Simulation summary

| crystal | symmetry | case | measured | functional | result |
|---|---|---|---|---|---|
| Ag1 Bi1 Lu2 Te2 | #164 | - | - | r²SCAN+rVV10 | volume per atom 28.4 Å³/atom |
| Br1 I3 K2 | #12 | - | - | r²SCAN+rVV10 | frequency of the lowest-lying optic mode at the zone centre 34 cm^-1; frequency of the highest optical mode at the Γ point (LO–TO splitting included) 171 cm^-1 |
| LiH | Fm-3m | - | volume = 8.45 Å³/atom (diffraction) | DFT (PBE) | volume per atom 8.1 Å³/atom |
| Cs6 Mo1 O12 W2 | #12 | - | - | r2SCAN meta-GGA | total magnetic moment per atom 0.00 Bohr magnetons per atom |
| tantalum-doped WS₂ with a dopant concentration of 10^20 cm⁻³, grown at 900 °C and anion share 0 | - | - | - | VASP (PBEsol with hybrid band edges) | log₁₀(p/cm⁻³) 18.79; supersaturation of the dopant -0.415 eV |
| CuPt2S4 | Fd-3m | (111) surface, another cut | - | r2SCAN meta-GGA | E_surf 0.57 J/m^2 |
| C1 Eu1 O3 | #59 | - | - | r²SCAN+rVV10 | crystal density 6.27 g cm⁻³; E_hull (compound itself excluded from the hull) 71 meV/atom; energy of cohesion 6.10 eV/atom |
| Ag2 As1 I1 Pb1 | #156 | (0001) in-plane biaxial strain of +0.75% | - | PBE+D3 | energy relative to the unstrained structure 0.467 meV/atom; average in-plane stress (tensile positive) 0.384 GPa |
| Cl3 Cs1 Mo1 | #63 | - | - | r²SCAN+U+rVV10 | stabilization energy of the best altermagnetic state over the best non-altermagnetic state 0.4 meV per magnetic atom; mean altermagnetic spin-splitting energy ⟨ΔE⟩ 0.010 eV; max. AM spin splitting 0.04 eV |
| CoTe2 | - | sheet, two layers, parallel, Te over a deeper Te | - | rev-vdW-DF2 | density of electronic states g(E) within roughly 0.2 eV on either side of the Fermi level 0.575 states/eV per atom |
| K3 Na1 O6 Pb4 | #146 | - | - | r2SCAN meta-GGA | volume per atom 20.5 Å³/atom |
| I1 Sb1 Se1 | #12 | - | I1 Sb1 Se1 (Pnma): optical gap = 1.63 eV (optical absorption) | r²SCAN+D4 | calculated bandgap energy 1.42 eV |
| 2H-BaMnO₃ | #194 | - | BaMnO3 (β, hexagonal, P63/mmc): density = 6.07 g/cm³ (pycnometry) | r2SCAN meta-GGA | crystal density 5.88 g cm⁻³; energy of cohesion 5.38 eV/atom |
| olivine LiFeAsO4 | Pnma | - | - | r²SCAN+U | formation energy -1.79 eV/atom |
| Ca1 Mn1 P2 Zn1 | #156 | - | - | r2SCAN meta-GGA | formation energy -0.91 eV/atom |
| alpha-As₂Te₃ | - | - | hole mass = 0.5 m_e | r²SCAN+D4, averaged at 300 K | mean hole effective mass mh* 0.36 mₑ |
| Ac1 Cl1 O1 | #129 | - | - | HSE06 hybrid DFT | calculated min. direct gap 5.73 eV |
| Li5 Na1 Sn2 | #160 | - | - | r2SCAN meta-GGA | crystal density 3.15 g cm⁻³; E_hull (compound itself excluded from the hull) 47 meV/atom; energy of cohesion 2.29 eV/atom; electronic density of states at the Fermi level N(EF) 0.37 per eV per atom |
| In1 Lu3 O6 | #206 | - | - | r2SCAN meta-GGA | maximum eigenvalue of the hole effective-mass tensor 6.69 mₑ; energy separation between the highest and second-highest valence bands at the VBM k-point 0.03 eV; smallest splitting between the lowest and next conduction bands near the conduction band minimum 2.36 eV; minimum energy spacing between the highest and second-highest valence bands near the band edge 0.00 eV; abs(Ec↑ − Ec↓) 0.00 eV; magnitude of the exchange splitting of the valence band edge 0.00 eV |
| MgGa2Te4 | R-3m | - | - | r²SCAN+rVV10 | volume per atom 30.5 Å³/atom |
| calomel (HgCl) | - | start: r²SCAN | - | G0W0@r²SCAN | minimum direct G0W0 band gap (r2SCAN starting point) 4.52 eV; difference between the direct and fundamental band gaps (G0W0 from r2SCAN) 0.54 eV |
| In1 Lu2 O6 Rb3 | #8 | - | - | HSE06 hybrid DFT | calculated bandgap energy 4.57 eV |
| Ba2Zn3Se | R-3m | - | - | r²SCAN+rVV10, from the optical spectrum | plasma frequency of the conduction electrons 4.24 eV |
| Ca2 Cl1 Fe1 O3 | #129 | sheet, 1 ML | - | PBE+D3(BJ) | cleavage energy Ecl 0.48 J/m^2 |